{"formula": "Cs4Cu5ZnHf2F24", "sg": "C2/m", "xc": "r²SCAN+U", "bulk modulus B [GPa]": 40}
{"formula": "ScAgGa2", "sg": "Cmcm, No. 63", "xc": "r²SCAN", "Re εr at 633 nm wavelength": 2.0, "optical dielectric constant (imaginary part, 633 nm)": 23}
{"formula": "TiNbRu3Al", "sg": "Amm2, No. 38", "xc": "HSE06", "calculated band gap Eg [eV]": 0.00}
{"formula": "TaNb5C6", "sg": "C2/m, No. 12", "xc": "r²SCAN", "avg. Bader vol. (Ta) [Å^3]": 10.7, "avg. Bader vol. (Nb) [Å^3]": 10.8, "avg. Bader vol. (C) [Å^3]": 11.7}
{"formula": "C4H15B11Br6Ge", "sg": "P-1, No. 2", "xc": "PBEsol+D3", "remark": "doubtful", "directionally averaged hole effective mass (harmonic mean) [m_e]": 2.598}
{"formula": "Pb2O3", "sg": "P21/c", "xc": "r²SCAN", "wavenumber of the most intense Raman band [cm^-1]": 527, "integrated intensity of the strongest Raman line as a percentage of the total": 33, "absolute Raman efficiency of the dominant peak [×10⁻⁹ per cm per sr]": 3200, "spectrally integrated Raman efficiency (all bands) [×10⁻⁹ per cm per sr]": 9900, "isotropic average of the electronic dielectric tensor": 6.52}
{"formula": "MnPt5Bi", "sg": "P4/mmm, No. 123", "xc": "r²SCAN", "elastic shear modulus [GPa]": 59.1, "Young modulus [GPa]": 159, "transverse contraction ratio": 0.35, "ρ [g/cm³]": 16.8, "hydrostatic bulk modulus [GPa]": 172, "universal anisotropic index": 0.44}
{"formula": "TiTe (titanium monotelluride)", "sg": "I41md, No. 109", "xc": "r²SCAN", "elastic shear modulus [GPa]": 59.4, "Young modulus [GPa]": 148, "transverse contraction ratio": 0.24, "ρ [g/cm³]": 6.87, "hydrostatic bulk modulus [GPa]": 95.5, "universal anisotropic index": 0.33}
{"formula": "epsilon-gallium(II) selenide", "case": "holes", "xc": "r²SCAN + spin-orbit coupling", "S at carrier concentration 1e+18 cm⁻³ and T = 900 K [uV/K]": 577, "S at carrier concentration 1e+19 cm⁻³ and T = 900 K [uV/K]": 380, "S at carrier concentration 1e+20 cm⁻³ and T = 900 K [uV/K]": 191}
{"formula": "Ca2LaCu4Si4", "sg": "Immm, No. 71", "xc": "r²SCAN", "n(La 5d) per atom summed over filled states": 2.3, "occupied La 5d band centre relative to EF [eV]": -2.48, "n(La 4f) per atom summed over filled states": 0.2, "occupied La 4f band centre relative to EF [eV]": -1.81, "n(Cu 3d) per atom summed over filled states": 9.7, "occupied Cu 3d band centre relative to EF [eV]": -3.53}
{"formula": "Ag3RuI2F6", "sg": "C2/m, No. 12", "xc": "r²SCAN", "minimum Ru–F interatomic distance [angstrom]": 1.88, "minimum Ag–I interatomic distance [angstrom]": 2.70}
{"formula": "Cu2Cd0.5Mn0.5GeS4", "sg": "Pmn21, No. 31", "case": "random alloy", "xc": "r²SCAN", "formation energy [eV atom⁻¹]": -0.56}
{"formula": "Y2Co3NiP4", "sg": "P-4m2, No. 115", "xc": "r²SCAN", "average Y Bader charge [e]": 1.75, "average Co Bader charge [e]": -0.11, "average Ni Bader charge [e]": -0.07, "average P Bader charge [e]": -0.77}
{"formula": "LiAl(NH2)4 (lithium aluminium amide)", "sg": "P21/c, No. 14", "xc": "r²SCAN+rVV10", "hole DOS mass mdh [m_e]": 9.9, "300 K effective density of valence-band states NV [per cm³]": 7.8e+20, "splitting of the top two valence bands [eV]": 0.00}
{"formula": "Cu6Zn5Ge", "sg": "P2/m, No. 10", "xc": "r²SCAN", "bulk modulus B [GPa]": 130}
{"formula": "Hg2ZnSe2Te", "sg": "I-4m2", "xc": "Stillinger-Weber (force field)", "volume per atom [Å³/atom]": 27.8}
{"formula": "ordered Hf0.875Ti0.125O2", "sg": "P1, No. 1", "xc": "r²SCAN", "bulk/shear modulus ratio": 1.56, "compressional wave velocity [km s⁻¹]": 5.49, "shear wave velocity [km s⁻¹]": 3.23, "average sound speed v_avg [km s⁻¹]": 3.58, "Debye temperature [K]": 479, "theoretical minimum κL [W/mK]": 1.3}
{"formula": "Remeika phase Nd3Ir4Sn13", "sg": "Pm-3n, No. 223", "xc": "r²SCAN", "remark": "4f levels left out", "calculated band gap with SOC [eV]": 0.00}
{"formula": "NaSH·H2O", "sg": "C2/m, No. 12", "xc": "r²SCAN+rVV10", "formation energy [eV atom⁻¹]": -0.94}
{"formula": "C9H13CuIN9S3", "sg": "P-1, No. 2", "xc": "r²SCAN+rVV10", "stiffness matrix element C45 [GPa]": 2.1, "stiffness matrix element C46 [GPa]": -0.6, "stiffness matrix element C56 [GPa]": -0.1}
{"formula": "ZnScGaO4", "sg": "R3m", "xc": "r²SCAN shifted to the HSE06 gap", "index of refraction at 589 nm for light polarized perpendicular to the c-axis": 1.96, "refractive index for 589 nm light polarised parallel to the c-axis": 1.93}
{"formula": "chalcopyrite magnesium silicon nitride", "xc": "PBEsol", "lowest zone-centre optic mode frequency (negative when imaginary) [cm^-1]": 292.0, "lattice thermal conductivity at 300 K, averaged over x, y and z [W/mK]": 58.84, "in-plane (⊥ c) lattice thermal conductivity at 300 K [W/mK]": 61.06, "c-axis lattice thermal conductivity at 300 K [W/mK]": 54.39, "mean κ_lat of the monoisotopic crystal at T = 300 K [W/mK]": 62.44, "observed": "MgSiN2 (Pna21): thermal conductivity 21.9 W/(m K) (ceramic), thermal conductivity 23 W/(m K) (polycrystal, 300 K)"}
{"formula": "half-Heusler MgPdSb", "case": "gap: HSE06, wavelength: 365, period: 100, width: 30, height: 200", "xc": "Meep, on r²SCAN", "extinction ratio of the wire grid at 365 nm [dB]": 51.4, "TM transmittance of the wire-grid polarizer at 365 nm [%]": 55}
{"formula": "Ti6In2N", "sg": "P4/mmm", "xc": "r²SCAN", "ρ [g/cm³]": 5.98}
{"formula": "Hf2VIn", "sg": "P4/mmm, No. 123", "xc": "r²SCAN", "remark": "metallic, and in good metals electrons carry most of the heat", "bulk/shear modulus ratio": 2.23, "compressional wave velocity [km s⁻¹]": 4.14, "shear wave velocity [km s⁻¹]": 2.19, "average sound speed v_avg [km s⁻¹]": 2.45, "Debye temperature [K]": 269, "theoretical minimum κL [W/mK]": 0.64}
{"formula": "Tl2ZnSiTe4", "sg": "I-42m, No. 121", "xc": "r²SCAN + spin-orbit coupling", "hole-band spin splitting [meV]": 0.00, "spin-orbit-induced spin splitting in the conduction band [meV]": 10, "conduction-band spin-splitting coefficient α [eV Å]": 0.31}
{"formula": "Y2HfS5", "sg": "Pnma, No. 62", "xc": "HSE06", "high-frequency dielectric constant": 7.45, "index of refraction": 2.73, "linear birefringence": 0.038, "sub-gap reflectivity R": 0.215, "αel [Å³ per formula unit]": 26.4}
{"formula": "ZnFeSi2O6", "sg": "C2/c, No. 15", "case": "600 K", "xc": "r²SCAN+U", "50% thermal conductivity accumulation frequency at 100 nm grain size [cm^-1]": 85, "90% thermal conductivity accumulation frequency at 100 nm grain size [cm^-1]": 664}
{"formula": "Ag2MgTeS4", "sg": "Imma, No. 74", "xc": "r²SCAN", "average Ag Bader charge [e]": 0.51, "average Mg Bader charge [e]": 1.70, "average Te Bader charge [e]": 1.17, "average S Bader charge [e]": -0.97}
{"formula": "rhombohedral Al2O3(01-12)/tetragonal TeO2(100)", "xc": "r²SCAN+rVV10", "work per unit area to separate the interface into two free surfaces [J/m2]": 0.759, "shortest nearest-neighbour distance across the interface [angstrom]": 1.87, "interface dipole Δ [eV]": 0.624}
{"formula": "Th2Zr2Ir", "sg": "I4/mmm, No. 139", "xc": "r²SCAN", "magnetic moment [μ_B/atom]": 0.00}
{"formula": "Sr3Al2WO9", "sg": "P-3m1, No. 164", "xc": "r²SCAN shifted to the HSE06 gap", "long-wavelength index of refraction": 2.04, "high-frequency dielectric constant": 4.15, "refractive index at a wavelength of 589 nm": 2.09, "long-wavelength Δn": 0.015, "Δn(589 nm)": 0.017, "Abbe number": 25}